Simulation summary

formula & space group & case & measured & theory & remark & result \\
\hline
orthorhombic RaSbO$_{2}$At & Cmcm & - & - & r2SCAN+rVV10 & - & antimony 5s occupation number per atom 1.5; VBM-referenced center of mass of the occupied Sb 5s partial DOS -6.58 eV; antimony 5p occupation number per atom 1.6; VBM-referenced center of mass of the occupied Sb 5p partial DOS -3.59 eV; oxygen 2p occupation number per atom 5.1; VBM-referenced center of mass of the occupied O 2p partial DOS -3.16 eV \\
La2Co2GeSi & P4mm & - & - & MACE-MPA-0 (machine-learned potential) & - & arithmetic mean of the Voigt and Reuss shear moduli 32.27 GPa; Hill-averaged Young's modulus 79.95 GPa; elastic stiffness coefficient c$_{11}$ 127.9 GPa; elastic stiffness coefficient c$_{12}$ 29.77 GPa; elastic stiffness coefficient c$_{13}$ 27.95 GPa; elastic stiffness coefficient c$_{33}$ 60.47 GPa \\
trigonal GaGeAsSe & P3m1 & temp. 600 K & - & r2SCAN+rVV10 & - & ω at 50% κ$_{ph}$ accumulation 54 cm-1; ω at 90% κ$_{ph}$ accumulation 110 cm-1 \\
tetragonal Ti$_{2}$Ni$_{2}$CuAl$_{5}$ & P4/mbm & - & - & DFT (r2SCAN) & - & titanium electric field gradient (V$_{zz}$) -5.29 ×10²¹ V/m²; EFG asymmetry parameter η at the Ti site 0.08; Ti quadrupolar coupling magnitude 31.6 MHz; highest-frequency Ti NQR line 6.77 MHz; nickel electric field gradient (V$_{zz}$) 2.73 ×10²¹ V/m²; EFG asymmetry parameter η at the Ni site 0.62 \\
Be(IO3)2 & C2/c & - & - & r2SCAN+rVV10 & - & energy above the hull (EAH) 15 meV/atom; crystal binding energy relative to isolated atoms 3.54 eV/atom; mass density 4.51 g/cm^3; formation energy with SOC -0.867 eV/atom \\
orthorhombic Ta$_{5}$B$_{6}$ & Cmmm & B 1s core level, reference: ZrB2, in space group 191 & - & DFT (r2SCAN) & - & core-electron binding energy (CEBE) measured from the Fermi level 188.44 eV; core-level binding energy shift 0.54 eV; initial-state contribution to the core-level shift 0.64 eV; final-state contribution to the core-level shift -0.10 eV \\
Ba2Ag2HfSe5 & C2/m & - & - & r2SCAN+rVV10 & - & Pugh's ductility index (B/G) 2.30; speed of sound (longitudinal) 3.70 km/s; transverse sound velocity 1.94 km/s; average sound speed v$_{avg}$ 2.17 km/s; Debye temperature T$_{D}$ 217 K; minimum lattice thermal conductivity κ$_{min}$ 0.48 W/mK \\
tetragonal MgAg$_{2}$Zn & P4/mmm & - & MgAg2Zn (Fm-3m): volume 16.78 Å³/atom (diffraction) & hybrid DFT (HSE06) & - & mean atomic volume 17.1 Å³ per atom \\
Mg8RhGe2 & C2/m & - & - & DFT (r2SCAN) & - & mean atomic volume 19.4 Å³ per atom \\
CsInHfF6 & P312 & - & - & r2SCAN shifted to the HSE06 gap & - & long-wavelength refractive index 1.54; optical dielectric constant 2.38; refractive index at 589 nm 1.57; birefringence in the long-wavelength limit 0.011; Δn(589 nm) 0.005; reciprocal dispersive power 29 \\
orthorhombic TaNiB$_{2}$ & Pnma & - & - & DFT (r2SCAN) & - & product of resistivity and electron mean free path along the least favourable axis 50.6 ×10⁻¹⁶ Ω m² \\
Bi3SbS6 & P21/m & - & - & r2SCAN+rVV10 & - & bismuth 6s occupation number per atom 2.0; VBM-referenced center of mass of the occupied Bi 6s partial DOS -9.96 eV; bismuth 6p occupation number per atom 2.2; antimony 5s occupation number per atom 1.9; VBM-referenced center of mass of the occupied Sb 5s partial DOS -8.16 eV; antimony 5p occupation number per atom 2.3 \\
hexagonal KLiTe & P$\bar{6}$m2 & - & - & WC & without LO-TO splitting & top zone-centre optical mode 371 cm-1 \\
tetragonal MoPdPt$_{14}$ & P4/mmm & - & - & DFT (r2SCAN) & - & C$_{abs}$/V of a small sphere in water (400–700 nm) 9.7 μm²/μm³; C$_{abs}$/V of a small sphere in water (700–1350 nm) 1.8 μm²/μm³ \\
tetragonal CaPbTe$_{2}$ & P4/mmm & - & - & r2SCAN+rVV10 & - & mass density 6.26 g/cm^3; energy above the convex hull of competing phases 8 meV/atom; crystal binding energy relative to isolated atoms 3.76 eV/atom \\
orthorhombic Ba$_{6}$Cd$_{2}$In & Fmmm & - & - & DFT (r2SCAN) & - & intraband plasma frequency 2.72 eV; rms electron group velocity at E$_{F}$ 4.09 ×10⁵ m/s; resistivity–mean free path product (ρλ) 28.5 ×10⁻¹⁶ Ω m²; ħω_p,min 2.35 eV; largest principal plasma frequency 2.93 eV; product of resistivity and electron mean free path along the most favourable axis 24.2 ×10⁻¹⁶ Ω m² \\
Ba2MgCdZn2Se6 & C2/m & +0.8% biaxial strain in the (010) plane & - & DD-RSH-CAM & - & calculated electronic band gap 3.30 eV \\
orthorhombic PbMn$_{3}$(PO$_{4}$)$_{3}$ & Imma & - & - & hybrid DFT (HSE06) & - & calculated direct band gap 1.60 eV; calculated band gap with SOC 1.58 eV \\
π-YBO$_{3}$ & - & - & - & DFT (r2SCAN) & - & modulus of elasticity in shear 102 GPa; Young's modulus E 257 GPa \\
trigonal Cu$_{2}$MnSbO$_{4}$ & P$\bar{3}$m1 & - & - & r2SCAN+U & - & C$_{abs}$/V of a small sphere in water (400–700 nm) 9.7 μm²/μm³; C$_{abs}$/V of a small sphere in water (700–1350 nm) 5.7 μm²/μm³ \\
cascandite (CaScSi$_{3}$O$_{8}$(OH)) & - & - & - & DFT (r2SCAN) & - & average Bader volume of Ca 12.3 Å³; average Bader volume of Sc 8.4 Å³; average Bader volume of H 1.3 Å³; average Bader volume of Si 2.7 Å³; average Bader volume of O 15.9 Å³ \\
YbGa2H2 & P-3m1 & - & - & DFT (r2SCAN) & - & ytterbium 5d occupation number per atom 1.7; centre of gravity of the occupied Yb 5d states with respect to the Fermi energy -5.08 eV; ytterbium 4f occupation number per atom 13.8; centre of gravity of the occupied Yb 4f states with respect to the Fermi energy -0.40 eV; gallium 4s occupation number per atom 0.9; centre of gravity of the occupied Ga 4s states with respect to the Fermi energy -7.76 eV \\
triclinic C$_{30}$H$_{22}$N$_{2}$ & P$\bar{1}$ & - & - & r2SCAN+rVV10 & - & nitrogen electric field gradient (V$_{zz}$) -8.27 ×10²¹ V/m²; EFG asymmetry parameter η at the N site 0.04; N quadrupolar coupling magnitude 4.09 MHz; highest-frequency N NQR line 3.11 MHz \\
hexagonal CsK$_{4}$AuAs$_{2}$ & P6$_{3}$/mmc & - & - & r2SCAN+rVV10 & - & average partial charge on cesium by Bader partitioning 0.68 e; average partial charge on potassium by Bader partitioning 0.73 e; average partial charge on gold by Bader partitioning -0.70 e; average partial charge on arsenic by Bader partitioning -1.45 e \\
VAlGe & Fdd2 & - & - & DFT (r2SCAN) & - & vanadium 3d occupation number per atom 4.1; centre of gravity of the occupied V 3d states with respect to the Fermi energy -1.49 eV; aluminum 3p occupation number per atom 2.1; centre of gravity of the occupied Al 3p states with respect to the Fermi energy -4.13 eV; germanium 4s occupation number per atom 1.3; centre of gravity of the occupied Ge 4s states with respect to the Fermi energy -8.66 eV \\
tetragonal RhCu$_{2}$In & P4/mmm & - & - & DFT (PBEsol) & - & lowest zone-centre optic mode frequency (negative when imaginary) 125.9 cm-1 \\
α-cristobalite GeO$_{2}$ & P4$_{1}$2$_{1}$2 & electrons & - & HSE06 + spin-orbit coupling & - & Seebeck coefficient at 600 K and a carrier concentration of 1e+18 cm⁻³ -480 μV K⁻¹; Seebeck coefficient at 600 K and a carrier concentration of 1e+19 cm⁻³ -285 μV K⁻¹; Seebeck coefficient at 600 K and a carrier concentration of 1e+20 cm⁻³ -114 μV K⁻¹ \\
Lu2SeS2 & Immm & - & - & r2SCAN+rVV10 & - & energy above the hull (EAH) 4 meV/atom; crystal binding energy relative to isolated atoms 5.86 eV/atom; mass density 6.50 g/cm^3 \\
wurtzite BeO & P6$_{3}$mc & Li substitutional on Be, optimal growth conditions for forming the defect & - & r2SCAN with HSE06 band edges & further charges may be stable & E$_{form}$ (E$_{F}$ at midgap) -1.23 eV \\
WRh3 & I4/mmm & at 5 GPa & - & optB86b-vdW & - & density of states within about 0.2 eV of the Fermi energy 1.042 states/eV per atom; mean Fermi velocity ⟨v$_{F}$⟩ 3.301 10⁵ m/s \\
monoclinic NiPt$_{3}$Si$_{4}$ & P2$_{1}$/m & - & - & DFT (r2SCAN) & - & superconducting energy gap 0.018 meV; λ$_{L}$ 52 nm; coherence length 5600 nm; renormalized Sommerfeld coefficient γ$_{0}$(1 + λ$_{ep}$) 6.4 mJ/(K² mol of formula units); total density of states at E$_{F}$ (spin up + spin down) 0.25 per eV per atom; ħω_p 4.4 eV \\
rhombohedral Hf$_{5}$Sn$_{2}$C$_{3}$ & R$\bar{3}$m & - & - & DFT (r2SCAN) & - & mean atomic volume 16.4 Å³ per atom \\